Sc2NiSi [Amm2, No. 38] was studied in r2SCAN meta-GGA, where its colour CIELAB (L*) equals 77, its colour CIELAB (a*) equals 3, its colour CIELAB (b*) equals 5 and its colour CIELAB (C*) equals 6.
Within PBEsol+DMFT, a (100)-oriented surface of Pt4Ni5 [I4/mmm, No. 139] (11.7 Å film) is found to have a largest lasting moment of a d shell in the paramagnet of 0.749 μB and a largest instantaneous moment of a d shell of 1.069 μB.
Within DFT (PBEsol), SrPdFeAs2 [F222] (+0.8% uniaxial strain along [001]) is found to have a computed band gap of 0.0 eV.
Within r2SCAN meta-GGA, Fe5GaGe2 [I4/mmm, No. 139] is found to have a bulk modulus of 134 GPa.
Electron carriers in CaAl2O4 [P63, No. 173] was studied in HSE06 with spin–orbit coupling, where its Seebeck coefficient at 300 K (doping 1e+18 per cm³) equals -388 μV/K, its Seebeck coefficient at 300 K (doping 1e+19 per cm³) equals -199 μV/K and its Seebeck coefficient at 300 K (doping 1e+20 per cm³) equals -60 μV/K.
The (101) surface of rutile ZnF2 [P42/mnm] (ending in F over Zn, from the bulk band edges) was studied in HSE06 hybrid DFT, where its surface electron affinity equals 3.7 eV.
Within r2SCAN+rVV10, P6/mmm NdGa2(10-11) on Immm Sr2PdO3(001) (remark: this method failed a lab check: work of separation) is found to have a work of separation of 1.09 J/m².
Within r2SCAN+rVV10, C13H11CuN3O5S [P1] is found to have a nearest neighbours (Cu–O) of 1.97 Å.
Within r2SCAN+rVV10, Mg2TeSe [Cm, No. 8] (at 300 K) is found to have a frequency below which heat is carried (50%) of 38 cm-1 and a frequency below which heat is carried (90%) of 84 cm-1.
MnOsSb2O6 [P21/c, No. 14] was studied in r2SCAN+U shifted to the HSE06 gap, where its computed onset above band gap equals 0.24 eV, its onset of direct absorption at 10 per μm equals 1.82 eV, its direct absorption at 589 nm equals 5.1 per μm and its efficiency of an ideal solar cell 0.5 μm thick by direct absorption equals 24.5 %.
Na17Al5O16 [Cm, No. 8] was studied in r2SCAN shifted to the HSE06 gap, where its refractive index at long wavelengths equals 1.56, its electronic permittivity equals 2.43, its refractive index at 589 nm equals 1.58, its birefringence at long wavelengths equals 0.016, its birefringence at 589 nm equals 0.018 and its Abbe number equals 34.
C4H2N3O4Rb [P21/c] was studied in r2SCAN+rVV10 (remark: without LO-TO splitting), where its highest zone-center phonon frequency equals 3044 cm⁻¹.
Within r2SCAN meta-GGA, Nb10Si6B [P-31m, No. 162] is found to have a states at the Fermi level of 0.39 per eV per atom.
a-Si-Sr-Al-O (cation ratio Si:Sr:Al = 67:24:9) was studied in a learned potential, where its density equals 2.867 g/cm³, its number density equals 67.242 atoms/nm³ and its mean coordination of the cations equals 4.695.
Within HSE06 with spin–orbit coupling, electron carriers in YScO3 [P63cm, No. 185] is found to have a Seebeck coefficient at 600 K (doping 1e+18 per cm³) of -697 μV/K, a Seebeck coefficient at 600 K (doping 1e+19 per cm³) of -498 μV/K, a Seebeck coefficient at 600 K (doping 1e+20 per cm³) of -300 μV/K and a Seebeck coefficient at 600 K (doping 1e+21 per cm³) of -108 μV/K.
Within B3LYP, Ba2SbTaO6 [C2/m, No. 12] is found to have a computed smallest direct gap of 3.158 eV.
Within r2SCAN meta-GGA, CaAu8Bi3 [R3m, No. 160] is found to have a permittivity at 633 nm (ε1) of -2.1 and a permittivity at 633 nm (ε2) of 29.
SrCa3Ni [Pm-3m, No. 221] was studied in r2SCAN meta-GGA, where its interband ε2 (0.5 eV) equals 36, its interband ε2 (0.75 eV) equals 25, its interband ε2 (1 eV) equals 24, its interband ε2 (1.25 eV) equals 23, its interband ε2 (1.5 eV) equals 17 and its interband ε2 (2 eV) equals 8.5.
Within DFT (PBEsol), Ti6Be2BC6 [R-3m, No. 166] is found to have a bulk modulus of 243 GPa.
InOF [P21/m, No. 11] was studied in r2SCAN+rVV10, where its density equals 6.64 g/cm³ and its cohesive energy equals 4.43 eV/atom. Experiment gives InOF (Fddd) a density of 6.6 g/cm³.
KLu(C2O4)2·4H2O [I41/a] was studied in r2SCAN+rVV10, where its volume equals 11 Å³ per atom. In experiments on it, the volume is 11.01 Å³/atom (293 K, diffraction).
Within r2SCAN meta-GGA, RhIn3 [Pnma, No. 62] is found to have a states at the Fermi level per eV per atom of its element (Rh 4d) of 0.45, a states at the Fermi level per eV per atom of its element (In 5s) of 0.069 and a states at the Fermi level per eV per atom of its element (In 5p) of 0.29.
Th3HgC [Pm-3m, No. 221] was studied in r2SCAN meta-GGA, where its permittivity at 633 nm (ε1) equals -4.6 and its permittivity at 633 nm (ε2) equals 25.
Within r2SCAN meta-GGA, Cr2AlSi3 [P4mm] is found to have a nearest neighbours (Cr–Si) of 2.45 Å, a nearest neighbours (Si–Si) of 2.47 Å and a nearest neighbours (Al–Si) of 2.53 Å.
A (121)-oriented surface of Mg40Zn7SnN32 [Imm2, No. 44] was studied in r2SCAN meta-GGA (remark: may be polar), where its surface energy equals 1.2 J/m².
V6Ru5Ir [P2/m, No. 10] was studied in r2SCAN meta-GGA, where its states at Fermi level with spin-orbit coupling equals 0.45 per eV per atom and its cohesive energy with spin-orbit coupling equals 5.75 eV/atom.
Within r2SCAN meta-GGA, stannite-type Cu2ZnGeSe4 is found to have a lowest optical phonon at the zone centre (negative if imaginary) of 62.80 cm⁻¹.
α-BeSO4 was studied in r2SCAN meta-GGA, where its rms displacement at 298 K (Be, c) equals 0.088 Å, its rms displacement at 298 K (Be, perpendicular to c) equals 0.089 Å, its rms displacement at 298 K (S, c) equals 0.076 Å, its rms displacement at 298 K (S, perpendicular to c) equals 0.076 Å, its rms displacement at 298 K (O, c) equals 0.105 Å and its rms displacement at 298 K (O, perpendicular to c) equals 0.097 Å.
amorphous antimony-tellurium-selenium (42 at.% Sb, 23 at.% Te and 35 at.% Se) was studied in r2SCAN+rVV10 (remark: a learned potential made the glass), where its density equals 5.523 g/cm³, its Young's modulus equals 20.832 GPa, its mean coordination equals 2.593, its mean bond length equals 2.756 Å and its formation energy equals -0.110 eV/atom.
Within r2SCAN+rVV10, HfP2S8 [P-4n2, No. 118] is found to have a distance to the next valence band of 0.00 eV.
Within HSE06 hybrid DFT, Li5NbO5 [C2/m, No. 12] is found to have a computed band gap of 4.6 eV.
Within r2SCAN+U, WO [Cccm] is found to have a density of 11.54 g/cm³, an energy above competing phases of 709 meV/atom and a states at Fermi level of 0.06 per eV per atom.